Calculated properties

Task: estimate the PBEsol result for BeZnS$_{2}$ (space group P3m1).
Answer: elastic constant C13 45.80 GPa, elastic constant C33 190.8 GPa, elastic constant C44 37.84 GPa, Poisson's ratio (Hill average) 0.278, longitudinal speed of sound in a polycrystal 6.474 km/s and transverse speed of sound in a polycrystal 3.588 km/s

Q: What does PBE+D3 give for CsCl-type AuZn?
A: The volume is 15.9 Å³/atom.
When it is measured, the volume is 15.58 Å³/atom (diffraction).

Q: What does PBEsol give for GeSi$_{3}$ (space group P$\bar{4}$m2) ([110], [001] shear strain component = +4.5%) (remark: without LO-TO splitting)?
A: The highest zone-center phonon frequency is 486 cm-1.
In the lab, Si0.75Ge0.25 (diamond-type random alloy, Fd-3m) shows a highest zone-centre phonon of 502 cm⁻¹ (film, 300 K, Raman scattering).

Task: estimate the MACE-MPA-0+D3(BJ) (machine-learned potential) result for a freestanding sheet of indium(II) sulfide (InS) (space group P$\bar{6}$m2) (4-layer).
Answer: cleavage energy 0.32 J/m2

Task: estimate the r2SCAN+rVV10 result for SrInN (space group P4/nmm).
Answer: width of the hyperbolic range of photon energy 0.67 eV, chroma C* 9, lightness L* 63, redness a* 9, yellowness b* -3 and least plasma energy over polarisations 1.56 eV

Q: What does r2SCAN+U give for CrVWO$_{6}$ (space group P4$_{2}$nm)?
A: The energy above competing phases is -2 meV/atom.

Q: What does r²SCAN give for LaTeF (space group Pnma)?
A: The net magnetic moment is 0.00 μB/atom.

Q: What does r²SCAN give for NaGeB$_{3}$ (space group Cm)?
A: The electronic permittivity by r2SCAN is 7.82.

Q: What does PBEsol give for GaAlP$_{2}$ (space group P$\bar{4}$m2)?
A: The elastic Debye temperature is 472.2 K.

Task: estimate the PET-OMAD-S (machine-learned potential) result for AlBAs$_{2}$ (space group P3m1).
Answer: mean lattice thermal conductivity at 300 K 47.89 W/(m K), lattice thermal conductivity across the c axis at 300 K 52.74 W/(m K), lattice thermal conductivity along the c axis at 300 K 38.17 W/(m K) and mean lattice thermal conductivity at 300 K with a single isotope of each element 48.31 W/(m K)

Task: estimate the r2SCAN+rVV10 result for Ca2SiSe4 (space group Pnma).
Answer: volume 27.9 Å³/atom

Q: What does a learned potential, harmonic, on a structure that the potential relaxed and DFT didn't give for Ba$_{2}$AuCdPb$_{6}$ (space group Amm2) (element: Ba)?
A: The lowest optical phonon at Γ (negative if imaginary) by a learned potential is 17 cm⁻¹, the highest phonon at Γ without the LO shift by a learned potential is 141 cm⁻¹, the lowest phonon among the waves that double the cell (negative if imaginary) by a learned potential is 9 cm⁻¹, the most imaginary phonon (negative, or 0 if there is none) by a learned potential is 0 cm⁻¹, the top of the phonon spectrum by a learned potential is 141 cm⁻¹ and the mean phonon frequency by a learned potential is 68 cm⁻¹.

Task: estimate the optB88-vdW result for TiLi$_{2}$Al (space group Fm$\bar{3}$m).
Answer: lowest optical phonon at the zone centre (negative if imaginary) 228.0 cm⁻¹

Q: What does PET-OMat-S (machine-learned potential) give for the (110) surface of HfTi2N3 (space group I4/mmm) (4.4 Å film)?
A: The surface energy is 1.19 J/m2.

Task: estimate the r²SCAN result for ZrIrB$_{4}$ (space group Cmmm).
Answer: formation energy -0.55 eV/atom

Task: estimate the G0W0 from r2SCAN (with r2SCAN's spin-orbit coupling added) result for Cs$_{2}$TeSe$_{4}$ (space group Cmcm).
Answer: theoretical least direct gap by G0W0 with spin-orbit coupling 2.03 eV and theoretical excess of the least direct gap over the band gap by G0W0 with spin-orbit coupling 0.05 eV

Q: What does PET-MAD-S 1.6 (machine-learned potential) give for KSnAs (space group P6$_{3}$mc)?
A: The mean lattice thermal conductivity at 300 K is 3.275 W/(m K), the lattice thermal conductivity across the c axis at 300 K is 3.970 W/(m K), the lattice thermal conductivity along the c axis at 300 K is 1.885 W/(m K) and the mean lattice thermal conductivity at 300 K with a single isotope of each element is 3.325 W/(m K).

Q: What does r2SCAN+SOC give for NaIn (space group Fd$\bar{3}$m)?
A: The theoretical band gap is 0.00 eV.

Q: What does r²SCAN give for Mg$_{2}$Zn (space group Fm$\bar{3}$m)?
A: The volume is 22.0 Å³/atom.

Task: estimate the HSE06 result for the (100) face of In$_{2}$GaSb$_{3}$ (space group I$\bar{4}$m2) (d$_{slab}$ = 9.2 Å).
Answer: surface electron affinity 3.82 eV

Task: estimate the PBEsol result for TaSiC$_{2}$ (space group P$\bar{4}$m2).
Answer: resistivity times mean free path, ρλ (mean over directions) 10.62 10⁻¹⁶ Ω m², resistivity times mean free path, ρλ (in the basal plane) 9.337 10⁻¹⁶ Ω m², resistivity times mean free path, ρλ (along c) 14.67 10⁻¹⁶ Ω m², Poisson's ratio (Hill average) 0.371, longitudinal speed of sound in a polycrystal 5.977 km/s and transverse speed of sound in a polycrystal 2.708 km/s

Task: estimate the crystal optics for second-harmonic generation (r2SCAN+rVV10's bands, shifted to HSE06's gap) result for CsIO3 (space group R3m) (wavelength: 1064).
Answer: birefringence at 1064 nm 0.109 and shortest phase-matched harmonic 312 nm

Q: What does PBEsol give for GaAl2P2As (space group P3m1) (+2% biaxial strain in the (0001) plane)?
A: The hole mass (harmonic mean over directions) is 0.258 m_e, the energy relative to the unstrained cell is 8.916 meV/atom and the mean in-plane stress, positive in tension is 3.340 GPa.

Q: What does r2SCAN+rVV10 give for Ca4Ni5N5 (space group P4/m)?
A: The volume is 15.8 Å³/atom.

Task: estimate the PBE+D3(BJ) result for a freestanding sheet of alpha-gallium germanium telluride (1-layer slab).
Answer: cleavage energy 0.33 J/m2

Q: What does PBEsol with the coupling to phonons give for Sc$_{2}$InC (space group R$\bar{3}$m)?
A: The Sommerfeld coefficient γ is 5.84 mJ/(mol K²).

Task: estimate the r²SCAN result for zinc germanium dinitride (ZnGeN$_{2}$) (space group Pmc2$_{1}$).
Answer: hole mass in the heaviest direction 4.84 mₑ, holes' distance to the next band at their edge 0.19 eV, electrons' least distance to the next band, among the states near their edge 2.01 eV and holes' least distance to the next band, among the states near their edge 0.14 eV

Task: estimate the r²SCAN result for NaCdF$_{3}$ (space group R$\bar{3}$).
Answer: net magnetic moment 0.00 μB/atom

Task: estimate the r2SCAN0 result for Ba$_{2}$MgF$_{6}$ (space group P$\bar{3}$m1).
Answer: theoretical least direct gap 11.18 eV, density 5.42 g/cm³ and energy above competing phases 8 meV/atom

Task: estimate the r2SCAN+rVV10 result for W$_{2}$ReTe$_{3}$ (space group Pm).
Answer: density 9.53 g/cm³ and cohesive energy 5.47 eV/atom

Task: estimate the r²SCAN result for MnCoAs2 (space group P-3m1).
Answer: net magnetic moment 1.07 μB/atom

Q: What does band alignment in G0W0 (on r2SCAN's bands) give for the (010) surface of Na2CdCl4 (space group Pbam)?
A: The surface ionisation energy by G0W0 is 9.40 eV and the surface electron affinity by G0W0 at the most stable face is 2.87 eV.